DFT results

Zn2GaO2N (No. 36), point defect Va_O, in equilibrium with the competing phases the host would decompose into by r²SCAN with HSE06 band edges (remark: further charges may be stable) => formation energy with the Fermi level at midgap 1.04 eV
CuNi (No. 51) by TM (remark: doubtful) => Fermi-surface average of vF 2.156 10⁵ m/s
BaLaPt2Bi2 (No. 164), same cell size and shape as BaLaNi2Bi2 by DFT-r2SCAN => frequency of the lowest Γ-point optical mode (negative values denote imaginary frequencies) 46.58 1/cm
Ti5Ru6In (No. 71), 99Ru Mössbauer spectrum by DFT-r2SCAN => average Mössbauer isomer shift (IS) referenced to ruthenium metal -0.12 mm/s
zinc-blende GaSb (F-43m) by DFT-r2SCAN => B0 53 GPa [expt.: bulk modulus 56.35 GPa (298 K, ultrasonic wave velocities)]
MnCrS4 (P2/m) by r²SCAN+rVV10 => average net Bader charge per Mn atom 1.32 e, average net Bader charge per Cr atom 1.39 e, average net Bader charge per S atom -0.68 e
Ta6NbN7 (No. 38), point defect N_i^×, supercell size: 28 atoms, reference: pure elements by DFT-r2SCAN => ΔEf 5.41 eV
CaIn2Si2O8 (No. 14) by DFT-r2SCAN => VB1–VB2 splitting 0.00 eV
BaAlSi2 (No. 62) by DFT-r2SCAN => worst-axis resistivity scaling figure of merit ρ0 × λ 157 ×10⁻¹⁶ Ω m²
Ca2MgMoO6 (No. 14), for T = 600 K by DFT-r2SCAN => cubic-to-harmonic force ratio in percent at classical thermal displacements 21, 4ph percentage of the scattering rate of heat-carrying modes 14, percentage contribution of tunneling to thermal conductivity 30
Hf4CrFeAl6 (No. 164), double counting: fixed, bands: pbesol, kelvin: 600 by PBEsol+DMFT at 600 K with a fixed double counting => magnetic-ion share of the DMFT DOS at the gap edge where that share is smaller (0 if gapless or if a wide band sets the gap) 0.00 %
monolayer SnS2 on a Cu (111) electrode by r²SCAN+rVV10 (remark: the sheet didn't stay whole) => unrelaxed separation energy per unit area 1.76 J/m2, interlayer distance 1.96 angstrom, work function Φ of the contact 4.94 eV, vacuum-level shift ΔE_vac upon sheet adsorption 0.169 eV
Li2UO3 (Cmmm) by r²SCAN+U shifted to the HSE06 gap => calculated onset energy in excess of the band gap Eg 0.44 eV, direct absorption edge (α = 10 μm⁻¹) 3.24 eV, coefficient of direct absorption for 589 nm light 0.00 per μm, ideal solar cell efficiency η (thickness L = 0.5 μm, direct absorption) 4.7 %
LaRhAl6 (No. 123), (100) facet, LaRhAl2-terminated, with 4 Al beneath and, on the other side, terminated by 4 Al, with LaRhAl2 beneath by DFT-r2SCAN => γ_avg 1.37 J/m2, mean tensile surface stress averaged over in-plane directions 1.5 N/m
ZrNi6Si4 (No. 187) by DFT-r2SCAN => unscreened Drude plasma frequency ħω_p 3.06 eV, smallest principal value of unscreened ħω_p 2.71 eV, lowest volume plasmon energy Ep 19.38 eV, solar absorptance at zero transmittance 48 %, fraction of daylight transmitted by a 10-nm-thick film 27 %, spectral width of the indefinite-permittivity range 0.00 eV
Mn2IrS6 (No. 2) by DFT-HSE06 => calculated single-layer band gap 0.73 eV
C16H28CuN4O14 (No. 2) by r²SCAN+rVV10 => magnetic moment on the copper atom 0.70 μB
CeBr3F (No. 51) by DFT-HSE06 => calculated direct band gap 1.54 eV, calculated Eg (with SOC) 1.48 eV
Mo (110) on a rutile-structured TiO2 (101) substrate by r²SCAN+rVV10 (remark: this method failed a lab check: a work of adhesion's change between two substrates) => work of separation 2.50 J/m2, work of adhesion Wad (at most 2γ_metal) 2.50 J/m2, Young's contact angle 105 °
CsKPt2O4 (No. 38) by DFT-r2SCAN => unit cell dimension a 6.064 angstrom, cell parameter along the b axis 5.048 angstrom, unit-cell parameter c 11.91 angstrom, mass density 5.705 g/cm3, mean NN distance 2.182 angstrom, shortest interatomic distance 1.952 angstrom
Au8GeS6 (No. 33) by DFT-r2SCAN => mass density 8.74 g/cm3, ΔE vs. competing phases 80 meV atom⁻¹, cohesive energy (E_coh) 3.36 eV/atom
Rb2ThI2Cl4 (No. 139) by r²SCAN+rVV10 => valence-band hole effective mass within the ab plane 4.4 m0, hole mass parallel to the c-axis 1.2 m0
Ca3RuO6 (No. 148) by DFT-r2SCAN => G-modulus 45 GPa, Young's modulus (Y) 119 GPa
Ba3Zr2O7 (No. 139), electrons by HSE06+SOC => Seebeck coefficient S at T = 600 K and doping concentration 1e+18 cm⁻³ -552 μV/K, Seebeck coefficient S at T = 600 K and doping concentration 1e+19 cm⁻³ -354 μV/K, Seebeck coefficient S at T = 600 K and doping concentration 1e+20 cm⁻³ -166 μV/K, Seebeck coefficient S at T = 600 K and doping concentration 1e+21 cm⁻³ -63 μV/K
La2NiPd4Ga3 (No. 115) by DFT-r2SCAN => average Bader volume per La atom 21.8 Å^3, average Bader volume per Ni atom 15.1 Å^3, average Bader volume per Pd atom 21.2 Å^3, average Bader volume per Ga atom 15.8 Å^3
Sm3Ti3O8Se2 (No. 11) by r²SCAN+U => nearest-neighbour bond length d(Ti–O) 1.79 angstrom, nearest-neighbour bond length d(Sm–O) 2.29 angstrom, nearest-neighbour bond length d(Sm–Se) 2.99 angstrom
Ca3Cu4Si2 (No. 12) by DFT-r2SCAN => enthalpy of formation -0.30 eV/atom
CuSbP2 (No. 122) by r²SCAN+rVV10 => volume 21.0 Å3/atom
In4Te2SeS (No. 160) by r²SCAN+D3(BJ) => volume 31.7 Å3/atom
CrMnRhGe (No. 216) by DFT-r2SCAN => volume-normalized absorption cross section of a small nanosphere in water (400–700 nm) 9.4 μm²/μm³, volume-normalized absorption cross section of a small nanosphere in water (700–1350 nm) 4.6 μm²/μm³
CdAlSbS (No. 160), point defect Va_Cd, growth conditions giving the lowest defect formation energy by r²SCAN+rVV10 with HSE06 band edges (remark: further charges may be stable) => formation energy E_f of the defect with charge -1 for a Fermi level at the top of the valence band 2.40 eV, formation energy E_f of the defect with charge -2 for a Fermi level at the top of the valence band 3.01 eV
K2B4O7 (No. 2) by DFT-r2SCAN => number of electrons in occupied 3p states per K atom 6.0, occupied K 3p band center relative to the valence band maximum -11.45 eV, number of electrons in occupied 2p states per B atom 1.1, occupied B 2p band center relative to the valence band maximum -5.07 eV, number of electrons in occupied 2p states per O atom 5.0, occupied O 2p band center relative to the valence band maximum -2.93 eV